Calculated properties

Ba2Ag2Au4Al (I4/mmm) by r2SCAN → distance between the nearest gold and aluminum atoms 2.60 Å, distance between the nearest silver and aluminum atoms 2.79 Å, distance between the nearest barium and gold atoms 3.33 Å
Zr2Ti2Ru (R-3m) by HSE06 → wavenumber of the lowest-lying optical phonon at the Brillouin zone centre (negative if imaginary) 162.4 cm^-1
MgZnO2 (Pmma), (100) surface, 14.8 Å film by HSE12 (remark: doubtful: it includes the strain energy of another functional's geometry) → surface energy per unit area 0.9 J/m²
barium zinc niobium oxide (Ba4ZnNb3O12) (Im-3m, #229) by r2SCAN → absorption cross section per unit volume of a small sphere in water from 400 to 700 nm 0.41 μm²/μm³, absorption cross section per unit volume of a small sphere in water from 700 to 1350 nm 2.5 μm²/μm³
Co3Ge (Cmcm), spins alternating (001) planes by PBEsol → density ρ 9.591 g/cm³, avg. NN distance r_NN 2.357 Å
CoRu2Au intermetallic (P4/mmm, #123) by PBEsol → theoretical E_g 0.0 eV
AuAg intermetallic (R-3m, #166) by r2SCAN → speed of sound (shear waves, polycrystal) 1.361 km/s, Debye temperature from elastic wave velocities 177.0 K
cadmium lead tin selenide (CdPbSnSe3) (P3m1, #156), at the lattice parameters of MgPbSnSe3 by PBEsol → average DOS within approximately ±0.2 eV of the Fermi level 0.022 states/eV per atom
Y2SiTe (R-3m) by r2SCAN+rVV10 → density ρ 5.08 g/cm³, energy above the lowest-energy combination of other phases 17 meV per atom, cohesive energy (E_coh) 5.31 eV/atom, DOS at E_F 0.12 per eV per atom
indium telluride (In2Te3) (Imm2, #44), conduction-band electrons by r2SCAN + SOC (remark: The undoped crystal's own electrons and holes change the coefficient by 10 μV/K or more up to 10¹⁹ per cm³ at 900 K, and the second set's often at heavier doping and lower temperature too. Those values hang on the gap, and on giving electrons and holes the same relaxation time. r2SCAN usually makes a gap too narrow. HSE06 gives these bands a gap of 0.86 eV) → maximum PF/τ at 300 K with a Seebeck coefficient of at least 100 μV/K in magnitude 10 ×10¹⁰ W/(m K² s)
strontium calcium sulfide (SrCaS2) (R-3m, #166) by r2SCAN + SOC → valence-band spin-orbit splitting Δ_SO 0.098 eV, valence-band spin splitting 0.00 meV, spin-splitting coefficient α_VB 0.00 eV Å, conduction-electron spin splitting 0.00 meV, spin-splitting parameter α of the conduction band 0.00 eV Å
V5GaAl2 intermetallic (I4/mmm, #139) by r2SCAN → net magnetization 0.0 μB per atom
Ga2Al3P5 (Imm2) by r2SCAN → speed of sound (shear waves, polycrystal) 4.220 km/s, Debye temperature from elastic wave velocities 510.4 K
CaYSn2 intermetallic (P4/mmm, #123) by HSEsol → wavenumber of the lowest-lying optical phonon at the Brillouin zone centre (negative if imaginary) 86.62 cm^-1
cubic NdSb(100) deposited on cubic ScPt3(100) by r2SCAN+rVV10 → separation work 2.54 J/m², closest atomic contact across the interface 2.71 Å, Φ(NdSb) − Φ(ScPt3) -1.28 eV
lanthanum niobium oxide (LaNb3O6) (P6_3/mcm, #193) by HSE06 → volume 13 A^3/atom
copper chromium iridium oxide (CuCrIrO6) (Cc, #9) by r2SCAN+U → volume 10 A^3/atom
CdTl2SiTe4 (I-42m, #121) by r2SCAN+rVV10 → valence-band separation E_v1 − E_v2 0.37 eV
sodium uranium molybdenum oxide (Na6UMo4O18) (P-1, #2) by r2SCAN → n-type DOS effective mass 28 m_0, N_C (300 K) 3.8e+21 per cm³, energy offset of the second conduction band from the first 0.00 eV, effective mass (holes) 29 m_0, m_dh* 14 m_0, N_v at 300 K 1.4e+21 per cm³
Ca4SiN4 (P2_1/c, #14) by r2SCAN → shear modulus μ 49 GPa, elastic modulus (E) 126 GPa
C6H6BrFeNO3S2 (P2_1/c, #14) by r2SCAN+rVV10 → electric field gradient V_zz at N -7.60 ×10²¹ V/m², EFG asymmetry parameter η at the N site 0.03, absolute value of the nuclear quadrupole coupling constant of nitrogen 3.75 MHz, position of the highest-frequency peak in the nitrogen NQR spectrum 2.85 MHz, electric field gradient V_zz at Fe 2.79 ×10²¹ V/m², EFG asymmetry parameter η at the Fe site 0.29
CsPb3Br7 (C2/m) by r2SCAN shifted to the HSE06 gap + SOC → refractive index (589 nm, 30° from c) 2.37, refractive index at 589 nm for light polarized at 44° to a 2.40, b-axis refractive index at 589 nm 2.61
wurtzite MgTe, geometry optimized at the r²SCAN+rVV10 level by HSE06 with spin-orbit coupling → theoretical E_g 3.1 eV [lab value: band gap = 3.49 eV (β, wurtzite, direct)]
Ba2Ca3Al5Sn intermetallic (P-6m2, #187) by r2SCAN → color coordinate L* 78, a* (CIELAB colour) -3, CIE 1976 b* coordinate 3, C* 4
neodymium nickel boride (NdNiB) (P4/nmm, #129), (001) surface, spin-paired calculation by r2SCAN → vacuum work function 3.2 eV
LaNi2Ge (R-3m) by r2SCAN → shear modulus μ 27.4 GPa, elastic modulus (E) 75.5 GPa, lateral contraction ratio ν 0.38, density ρ 7.58 g/cm³, K 101 GPa, universal anisotropy 5.0
ThRb2I2Cl4 (I4/mmm, #139) by r2SCAN+rVV10 → mean Bader effective charge Q_B of Rb 0.88 e, mean Bader effective charge Q_B of Th 2.47 e, mean Bader effective charge Q_B of I -0.65 e, mean Bader effective charge Q_B of Cl -0.73 e
KAu2O4 (I41/a) by r2SCAN → first moment of the normalized potassium partial phonon density of states 127 cm^-1, first moment of the normalized gold partial phonon density of states 154 cm^-1, first moment of the normalized oxygen partial phonon density of states 439 cm^-1
fluorite-type Sn2Pt, biaxial ε_∥ = +0.75%, (111) plane by PBEsol → volume 23 A^3/atom [lab value: unstrained Sn2Pt (Fm-3m): volume = 22.25 Å³/atom (diffraction)]
AlB2-type CrB2 (P6/mmm) by r2SCAN+rVV10 → net magnetization 0.7 μB per atom
barium indium fluoride (Ba2InF8) (P-1, #2) by HSE06 → largest sphere-integrated F moment magnitude 0.48 μB
K3SiTe3 (C2/m, #12) by r2SCAN → shear modulus μ 10 GPa, elastic modulus (E) 24 GPa